B2PSb [R3m] (+3% biaxial strain in the (0001) plane, other dimensions held) was studied in GW (G0W0 from PBE), where its calculated lowest direct bandgap equals 1.730 eV. chalcopyrite MnGeAs₂ was studied in DFT-r2SCAN, where its max. atomic moment equals 4.09 μB, its magnetization equals 0.00 T and its energy of the lowest non-ferromagnetic order relative to the ferromagnetic state equals -127 meV per magnetic atom. rhombohedral Al₄C₃ [R-3m] (external pressure of 4 GPa) was studied in DFT-PBEsol, where its volume per atom equals 11.2 A^3/atom. Measurements on Al4C3 (R-3m) at ambient pressure find a volume of 11.42 Å³/atom (diffraction). ScCoAl5 [P4/mmm] was studied in DFT-r2SCAN, where its enthalpy of formation equals -0.48 eV atom⁻¹. Mg₂EuF₆ [P4/mmm] was studied in DFT-r2SCAN (remark: the magnetic order is undecided), where its total magnetic moment per atom equals 0.78 μB per atom. Ga₂FeO₄ [Fd-3m] was studied in r²SCAN+rVV10, where its compression modulus equals 198 GPa. Within r²SCAN+rVV10, Ca₂PI [R-3m] is found to have a calculated direct band gap of 2.18 eV. Sn₃BrCl₅ [Amm2] was studied in r²SCAN+rVV10, where its total magnetic moment per atom equals 0.00 μB per atom. Within rSCAN, ordered In₀.₂₅Al₀.₇₅P [P-43m] (at the lattice parameters of InAl₃As₄) is found to have a calculated band gap Eg of 2.10 eV. Within DFT-PBEsol, CuAuInSb [P3m1] is found to have a wavenumber of the lowest-lying optical phonon at the Brillouin zone centre (negative if imaginary) of 84.05 cm^-1, a phonon contribution to the basal-plane electrical resistivity at 300 K of 8.549 uOhm cm, a c-axis electron-phonon resistivity at 300 K of 12.98 uOhm cm, a λe-ph of 0.360 and an electronic MFP λe (T = 300 K) of 13.21 nm. Within revTPSS, a neutral native sodium interstitial in Nb₂LiNaO₆ [R3] (40-atom supercell, referenced to the pure elements) (remark: doubtful: it includes the strain energy of another functional's geometry) is found to have a formation enthalpy of 0.45 eV. Within PBE+U, Mn₃Ca₂Sr₂O₉ [Imm2] is found to have a total magnetic moment per atom of 0.00 μB per atom. Within DFT-r2SCAN, BeBF₅ [P-62c] is found to have an enthalpy of formation of -3.19 eV atom⁻¹. ordered Cs₀.₅Rb₀.₅I [P4/mmm] was studied in DFT-PBEsol, where its mass density equals 3.722 g/cm3, its mean nearest-neighbour distance equals 3.748 Å, its average distance between Rb and its 6 nearest neighbours equals 3.748 Å and its average distance between Cs and its 6 nearest neighbours equals 3.748 Å. Within rigid-ion Morse (force field), 3R-AlCuO₂ (-3% equibiaxial strain in (0001)) is found to have a strain-induced change in total energy of 23.25 meV/atom and an average of the two in-plane principal stresses (tension taken as positive) of -13.45 GPa. AuCuI₂ [Pccm] was studied in DFT-HSE06, where its calculated band gap Eg equals 1.87 eV. MgHg₄SeTe₄ [I-4] was studied in r²SCANh, where its calculated lowest direct bandgap equals 0.504 eV. BiPd₂Li(110) surface [Fm-3m] was studied in DFT-r2SCAN, where its γ_surf equals 0.65 J m-2. Within PET-MAD-S 1.6 (machine-learned potential), gamma-AlTi [P4/mmm] (+3% equibiaxial strain in (001)) is found to have a wavenumber of the lowest-lying optical phonon at the Brillouin zone centre (negative if imaginary) of 283.8 cm^-1. Ru₃ZrB [Pm-3m] was studied in DFT-r2SCAN, where its mass density equals 9.74 g/cm3, its atomization energy per atom equals 6.65 eV atom⁻¹ and its density of states at the Fermi energy equals 0.42 per eV per atom. Within DFT-PBE, tetragonal PdF₂ is found to have a volume per atom of 14.2 A^3/atom. Experiment gives PdF2 (P42/mnm) a volume of 13.64 Å³/atom (diffraction). Within r²SCAN+rVV10, Sn₆ZrF₁₆ [C2/c] (remark: without LO-TO splitting) is found to have a highest optical phonon frequency at Γ of 585 cm^-1. GaSe, doped with 10^16.5 cm⁻³ Mg, grown at 900 °C with anion share 0 was studied in VASP (PBEsol with hybrid band edges), where its log10(compensating charge concentration [cm^-3]) equals 17.56. ZnBeSeTe [R3m] (+3% strain applied along the [0001] axis) was studied in HSE06@PBE, where its calculated lowest direct bandgap equals 2.210 eV. Heusler InTiCu₂ was studied in DFT-r2SCAN, where its mass density equals 8.08 g/cm3, its E_compound − E_competing phases equals 3 meV/atom, its atomization energy per atom equals 3.87 eV atom⁻¹ and its density of states at the Fermi energy equals 0.45 per eV per atom. TaTiC [R3m] was studied in MACE-MPA-0 (machine-learned potential), where its enthalpy of formation equals -0.62 eV atom⁻¹. Within DFT-PBEsol, KBe2(BO3)F2 [R32] is found to have a mass density of 2.39 g/cm3. Experimentally, it has a density of 2.4 g/cm³ (single crystal). Within r²SCAN+rVV10, PdLi₃Ge [P6₃mc] is found to have a volume per atom of 14.7 A^3/atom. Within r²SCAN linear response, CrB-type MnB (transition: Curie) is found to have a Curie-Weiss temperature from linear response of 1064 K. Measurements on MnB (Pnma) find a Curie-Weiss temperature of 579 K (from the paramagnetic susceptibility, on a polycrystal). Within DFT-r2SCAN, Co₆TaTi₂Ge₃ [I4/mmm] is found to have a mass density of 9.39 g/cm3, an E_compound − E_competing phases of 36 meV/atom, an atomization energy per atom of 5.19 eV atom⁻¹ and a density of states at the Fermi energy of 0.13 per eV per atom. HAsO₃ [Cm] was studied in r²SCAN+rVV10, where its volume per atom equals 9.5 A^3/atom. Within r²SCAN+rVV10, AuLiO₂ [Immm] is found to have a total magnetic moment per atom of 0.00 μB per atom.